* SrCoAsO6 in P312: r2SCAN+U energy above hull 136 meV/atom, density 4.73 g/cm³
* monoclinic K₂Cu₂HfTe₄ in #12: DFT-HSE06 computed band gap 0.0 eV
* orthorhombic ordered Ba₀.₅Sr₀.₅O₂ in #65: DFT-r2SCAN computed band gap 3.1 eV
* hexagonal GaS in #187: r2SCAN and r2SCAN+rVV10 highest polar longitudinal frequency 359 cm-1
* BaZnGe in P-6m2: DFT-r2SCAN bulk modulus 45 GPa
* tetragonal MoNi₁₄Ge in #123: DFT-r2SCAN largest spin moment within a sphere 0.95 μB
* rhombohedral BaCa₂MnPHF₄ in #166: DFT-r2SCAN formation energy -2.8 eV/atom
* orthorhombic Ta₂CrSi₆ in #21: DFT-r2SCAN states at the Fermi level per eV per atom of its element (Ta 5d) 0.27, states at the Fermi level per eV per atom of its element (Cr 3d) 0.42, states at the Fermi level per eV per atom of its element (Si 3p) 0.044
* tetragonal BaRhAl₆ in #123: DFT-r2SCAN unscreened plasma energy of free electrons 4.86 eV, least unscreened plasma energy over polarisations 3.37 eV, lowest plasmon 12.84 eV, plasmonic quality −ε1/ε2 at 633 nm 0.12, sunlight absorbed by an opaque piece 39 %, daylight through a 10 nm film 30 %
* monoclinic C₂H₁₆B₉N in #4: r2SCAN+rVV10 electrons per atom (filled shells, N 2p) 3.6, band centre from the valence band top (filled shells, N 2p) -6.08 eV
* hexagonal NaLi₂SF in #194: DFT-HSE06 computed least direct gap 4.47 eV
* SiBPN4 in R3: DFT-r2SCAN electron Frohlich coupling 1.91, electron polaron binding 230 meV, electron polaron mass 2.6 m_e, hole Frohlich coupling 1.61, hole polaron binding 192 meV, hole polaron mass 1.7 m_e
* rhombohedral SrNb₂O₅ in #160: DFT-r2SCAN volume 13 Å³/atom
* hexagonal MoTe₂ in #186: DFT-HSE06 (remark: doubtful: it includes the strain energy of another functional's geometry) formation energy -0.3 eV/atom; vs experimental value: MoTe2 (P21/m): formation enthalpy = -84 kJ/mol (powder, 298.15 K, quoted from O'Hare and Hope)
* tetragonal IrPd₂In₄ in #139: DFT-r2SCAN interband ε2 (0.5 eV) 42, interband ε2 (0.75 eV) 18, interband ε2 (1 eV) 9.8, interband ε2 (1.25 eV) 8.3, interband ε2 (1.5 eV) 8.3, interband ε2 (2 eV) 9.5
* monoclinic HgFeCl₂ in #12: r2SCAN+U+rVV10 mean Bader basin volume (Hg) 36.0 Å³, mean Bader basin volume (Fe) 10.6 Å³, mean Bader basin volume (Cl) 25.8 Å³
* monoclinic Sr₂BiScO₆ in #14, 300 K: DFT-r2SCAN lattice thermal conductivity 3.7 W/(m K), isotopically pure lattice thermal conductivity 3.7 W/(m K), lattice thermal conductivity in 100 nm grains 2.5 W/(m K), lattice thermal diffusivity 1.5 mm²/s, isochoric heat capacity 2.47 MJ/(m³ K), heat capacity weighted anharmonic linewidth percent of frequency 2.8
* orthorhombic ordered MgSe₀.₈S₀.₂ in #71: r2SCAN+rVV10 formation energy -1.5 eV/atom
* tetragonal K₂NaLuF₆ in #87: HSE06+BSE (remark: doubtful) binding energy of the lowest direct exciton 3.580 eV, energy of the lowest bright exciton 5.250 eV, refractive index at 589 nm with excitons 1.462
* monoclinic InRuO₄ in #14, 600 K: DFT-r2SCAN lattice thermal conductivity 5.6 W/(m K), isotopically pure lattice thermal conductivity 5.6 W/(m K), lattice thermal conductivity in 100 nm grains 4.2 W/(m K), lattice thermal diffusivity 1.7 mm²/s, isochoric heat capacity 3.27 MJ/(m³ K), heat capacity weighted anharmonic linewidth percent of frequency 3.6
* Cr5Ga in Cmmm: DFT-r2SCAN electrons per atom (filled shells, Cr 3d) 5.0, band centre from the Fermi level (filled shells, Cr 3d) -2.54 eV, electrons per atom (filled shells, Ga 4s) 1.1, band centre from the Fermi level (filled shells, Ga 4s) -7.58 eV, electrons per atom (filled shells, Ga 4p) 2.6, band centre from the Fermi level (filled shells, Ga 4p) -3.63 eV
* tetragonal Cu₂InAlSe₄ in #121: HSE06 + SOC undoped Seebeck coefficient with scattering by density of states (600 K) -956 μV/K, undoped Seebeck coefficient with scattering by density of states (900 K) -631 μV/K
* monoclinic Ba₂Cu(PO₄)₂ in #12: DFT-r2SCAN highest phonon frequency 1155 cm-1, highest longitudinal phonon frequency at gamma 1149 cm-1, mean phonon frequency 430 cm-1, Debye temperature of the mean phonon frequency 825 K, widest phonon gap 288 cm-1, zero point energy 80.0 meV/atom
* monoclinic Rb₃Y₂HfS₆ in #12: r2SCAN+rVV10 states at Fermi level with spin-orbit coupling 0.34 per eV per atom, cohesive energy with spin-orbit coupling 4.97 eV/atom